Calculated properties

Formula; Space group; System; expt.; Method; Remark; Result
Ba2Sr2As2O; I4/mmm; -; -; r²SCAN0; -; calculated bandgap energy 2.08 eV
Mg3ZnGa4; C2/m; -; -; DFT (r2SCAN); -; density of states at the Fermi energy 0.33 per eV per atom
Sr2Ir2O7; Fd-3m; -; -; DFT (r2SCAN); -; "bare conduction-electron plasma energy Ep 2.23 eV; lowest plasmon energy ħω_pl 1.94 eV; spectral width of the transmission window above the plasmon 0.13 eV; αs (opaque sample) 53 %; daylight transmittance of a 10 nm film 86 %; mean ε2 over 800–2500 nm (interband only, no Drude term) 18"
FeRhTeO6; P42nm; -; -; r²SCAN+U; -; "C11 262 GPa; C12 199 GPa; C13 155 GPa; C33 449 GPa; C44 99.7 GPa; C66 202 GPa"
SrSn4Te5; Immm; -; -; r²SCAN+rVV10; -; "5s orbital population per Sn atom (occupied states) 1.9; Sn 5s-band center vs. VBM (occupied states) -6.36 eV; 5p orbital population per Sn atom (occupied states) 1.9; 5s orbital population per Te atom (occupied states) 1.8; Te 5s-band center vs. VBM (occupied states) -11.44 eV; 5p orbital population per Te atom (occupied states) 4.5"
CrV3(PO4)6; R3; -; -; r²SCAN+U shifted to the HSE06 gap; -; "calculated absorption onset energy minus bandgap 0.01 eV; E_onset (direct absorption, α = 10/μm) 2.06 eV; direct contribution to the absorption coefficient at 589 nm 12 per μm; maximum theoretical PV efficiency for a 0.5-micrometer-thick absorber (direct absorption only) 23.1 %"
ScAlTeO6; P-31c; Al on Sc's site; -; r²SCAN with HSE06 band edges; further charges may be stable; "transition level ε(1+/0) measured from the VBM 1.00 eV; donor ionization energy (1+/0) 4.29 eV"
SrMgInGe2; I-4m2; -; -; DFT (r2SCAN); -; mean ε2 over 800–2500 nm (interband only, no Drude term) 16
La(CN2)Cl; P21/m; T/K = 600; -; DFT (r2SCAN); -; "percentage ratio of third-order to harmonic forces under classical thermal sampling 21; percentage share of four-phonon interactions in the scattering of heat-conducting phonons 13; Wigner coherence term as a percentage of total κL 17"
Sr3Ag2Ga7; R-3m; -; -; DFT (r2SCAN); -; "average net Bader charge per Sr atom 1.29 e; average net Bader charge per Ag atom -0.49 e; average net Bader charge per Ga atom -0.41 e"
VNiRhPd; I-4m2; -; -; DFT (r2SCAN); -; formation energy -0.21 eV per atom
Zn3MnVN4; P-421m; -; -; DFT (r2SCAN); -; formation energy -0.44 eV per atom
In4NPAs2; P3m1; -1.5% biaxial strain in the (10-10) plane; -; DFT-LDA; -; D(E) averaged from about 0.2 eV below to about 0.2 eV above EF 0.089 states/eV per atom
FeSi-type OsSi; P213; (111) surface, ending in Si over 3 Os, from the bulk band edges; -; DFT (r2SCAN); -; surface electron affinity χ 4.69 eV
Hg2Mn2SF6; Fd-3m; -; -; r²SCAN+U; -; Weiss temperature -56 K
LaNiCu; P-6m2; -; -; DFT (r2SCAN); -; "C11 114 GPa; C12 97.2 GPa; C13 59.6 GPa; C33 95.5 GPa; C44 18.5 GPa"
Hf2CoIn; P4/mmm; FM state; -; DFT-LDA; doubtful: it includes the strain energy of another functional's geometry; formation energy -0.29 eV per atom
Ti2Pt2SnSi; Pm; -; -; DFT (r2SCAN); -; "electron DOS effective mass 1.4 m0; 300 K effective density of conduction-band states NC 4.4e+19 per cm³; gap to the next-higher conduction band 0.00 eV; mh* 1.4 m0; hole density-of-states effective mass 3.3 m0; effective density of states in the valence band at 300 K 1.5e+20 per cm³"
Hf3ZrO8; P-1; -; -; DFT (r2SCAN); -; "u_rms(O) along a at 298 K 0.070 Å; rms vibrational amplitude of O in the b direction at 298 K 0.071 Å; √⟨u_c²⟩ of O at 298 K 0.073 Å"
LiTbTe2; P-3m1; -; -; r²SCAN+rVV10; -; electron effective mass 0.49 m0
ZnAl2GeN4; I-42m; -; -; hybrid DFT (HSE06); without LO-TO splitting; maximum zone-center phonon frequency (no LO-TO splitting) 761 cm-1
amorphous Si63Ge25Zr12 oxide; -; -; -; r²SCAN+rVV10; "a learned potential made the glass; the cells have voids"; "average Z*(Ge) 3.30 e; average Z*(O) -1.72 e; average Z*(Si) 3.32 e; average Z*(Zr) 4.31 e"
Sc4MgPdGa2; R-3m; -; -; DFT (r2SCAN); -; "bare conduction-electron plasma energy Ep 2.60 eV; smallest eigenvalue of the unscreened plasma frequency tensor 2.50 eV; lowest plasmon energy ħω_pl 13.24 eV; negative of the ratio of the real to the imaginary part of the permittivity at 633 nm 0.04; αs (opaque sample) 46 %; daylight transmittance of a 10 nm film 27 %"
SrCaPdAu; F-43m; -; -; DFT (r2SCAN); -; "Sr 4d partial density of states at the Fermi level per eV per Sr atom 0.82; Ca 3d partial density of states at the Fermi level per eV per Ca atom 0.51; Pd 4d partial density of states at the Fermi level per eV per Pd atom 0.093; Au 5d partial density of states at the Fermi level per eV per Au atom 0.036"
MgZn3Se4; I-42m; Zn_Se; -; r²SCAN with HSE06 band edges; -; "transition level ε(2+/1+) measured from the VBM 1.41 eV; transition level ε(2+/1+) measured down from the CBM 1.27 eV; transition level ε(1+/0) measured from the VBM 1.61 eV; donor ionization energy (1+/0) 1.06 eV; acceptor ionization energy (0/1-) 2.41 eV; transition level ε(0/1-) measured down from the CBM 0.26 eV"
ScHfNi2Sb2; I-42d; -; -; DFT (r2SCAN); -; "R(450 nm) 44 %; R(550 nm) 44 %; R(633 nm) 41 %; R(650 nm) 41 %"
Zr4GeSi; I422; -3% biaxial strain in the (100) plane; -; DFT (PBEsol); -; lowest Γ-point phonon frequency excluding acoustic modes (imaginary reported as negative) 134.2 cm-1
phoenicochroite (Pb2CrO5); -; -; formation enthalpy -1172 kJ/mol (298.15 K, acid solution calorimetry); DFT (r2SCAN); -; formation energy -1.67 eV per atom
Bi3AlMo2O12; C2/c; -; -; DFT (r2SCAN); -; "me* (6° from [001]) 2.4 m0; effective electron mass at 6° to the a* axis 6.3 m0; electron effective mass me* along the b direction 19 m0"
BaSiTeO6; P-31c; T/K = 600; -; DFT (r2SCAN); -; "median mean free path of heat carriers 11 nm; median group velocity of heat-carrying phonons 2.8 km s⁻¹; median lifetime of heat-carrying phonons 5.1 ps"
Hg2SnGeAs4; I-4; -; -; r²SCAN+rVV10; metallic, and in good metals electrons carry most of the heat; "Pugh ratio (K/G) 2.21; longitudinal sound velocity 3.74 km s⁻¹; sound velocity vT (shear mode) 1.99 km s⁻¹; average speed of sound 2.22 km s⁻¹; θ_Debye 222 K; lower limit of lattice thermal conductivity 0.48 W m⁻¹ K⁻¹"
Mn2CoIn; F-43m; Zn_Co, 1/8 substitution; -; DFT (r2SCAN); doubtful; "lattice parameter a 6.231 Å; average nearest-neighbor distance at the 8-coordinate dopant site 2.742 Å; relative change in volume per atom 1.106 %"